Calculated properties

GGA-PBEsol predicts that rhombohedral ordered Mg$_{0.5}$Zn$_{0.5}$O (space group R3m, no. 160) ((10-10) plane strained biaxially by +3.6%, remaining dimensions unchanged) has a calculated band gap E$_g$ of 1.38 eV. Experiment gives Mg0.5Zn0.5O (alloy, P63mc) a band gap of 4.5 eV (film).